Computed values

Crystal; Space group; System; Theory; Remark; Result; experimental value
rhombohedral Gd1 Mn3 O12 V4; R3̄; -; r2SCAN+U; -; "Curie point Tc 328 K; magnetic transition temperature (MFA) 488 K; Curie–Weiss θ 269 K; magnon energy bandwidth 225 meV; Dsw 88 meV Å²; Aex 4.6 pJ/m"; -
BiIn3Te2; P-3m1; (01-13) surface; r2SCAN+rVV10; -; vacuum work function 4.27 eV; -
cubic In2 O3; Ia3̄; titanium interstitial migration, bixbyite, 4+ charge state; r2SCAN meta-GGA; In r2SCAN a form with the displaced host atom further from the guest, or the host further rearranged, lies up to 0.2 eV below the lowest compact form; migration barrier for 3D percolation 1.29 eV; -
orthorhombic Ge1 Os4 P3 Sr2; Amm2; 6 GPa; r2SCAN meta-GGA; -; mean atomic volume 17.3 Å3/atom; -
tetragonal As2 Cr1 O2 Y2 Zn1; P4̄m2; -; r2SCAN + spin-orbit coupling; -; "orbital moment per As atom (M ∥ c) 0.002 μB; μ_orb of As (spins ∥ a) 0.003 μB"; -
triclinic Ag1 F6 Sr1; P1̄; -; HSE06 hybrid DFT; -; theoretical Eg (direct) 2.17 eV; -
rhombohedral Cd1 Se1 Te1 Zn1; R3m; n-type conduction; HSE06 + spin-orbit coupling; -; "thermoelectric power at 600 K and a carrier density of 1e+18 cm⁻³ -317 μV K⁻¹; thermoelectric power at 600 K and a carrier density of 1e+19 cm⁻³ -141 μV K⁻¹; thermoelectric power at 600 K and a carrier density of 1e+20 cm⁻³ -44 μV K⁻¹"; -
orthorhombic Ge1 Si2 Y2; Immm; -; PET-MAD-S 1.6 (machine-learned potential); -; lowest zone-centre optic mode frequency (negative when imaginary) 17.01 1/cm; -
cubic Ho1 Rh1; Pm3̄m; -; r2SCAN meta-GGA; -; bulk modulus 125 GPa; -
rhombohedral B1 P1; R3̄m; -; r2SCAN meta-GGA; -; "theoretical density 2.971 g/cm^3; average nearest-neighbor distance 1.867 Å; a-axis lattice constant 3.209 Å; lattice parameter c 15.71 Å; minimum distance from B to any other atom 1.776 Å"; B1 P1 (cubic, F-43m): density = 2.97 g/cm³
VPdTe4; Cm; -; HSE06 hybrid DFT; -; "density of states within about 0.2 eV of the Fermi energy 0.273 states/eV per atom; electron spin polarization in an energy window around EF 0.67 %; maximum local spin moment 1.560 μB"; -
trigonal Co1 Hg1 O6 Pu1; P3̄1c; -; HSE06 hybrid DFT; -; theoretical Eg (direct) 2.01 eV; -
beta-cristobalite-like CO₂; -; -; MACE-MPA-0 (machine-learned potential); -; mean atomic volume 8.0 Å3/atom; CO2 (Pa-3): volume = 14.82 Å³/atom (150 K, diffraction)
hexagonal Eu1 Na1 P2 Pt2; P6₃/mmc; -; r2SCAN meta-GGA; -; N(EF) 0.79 per eV per atom; -
PdIn2F6; Fm-3m; -; TASK; -; electron band mass 2.96 m_e; -
tetragonal Au1 Li1 Zr1; I4mm; -; SevenNet-0 (machine-learned potential); doubtful: it relaxed to a cell whose proportions differ from the given one's by over 8%; "shear modulus (VRH average) 20.12 GPa; polycrystalline Young's modulus (Hill) 56.37 GPa; elastic constant C11 105.2 GPa; elastic constant C12 90.90 GPa; elastic constant C13 83.57 GPa; elastic constant C33 128.3 GPa"; -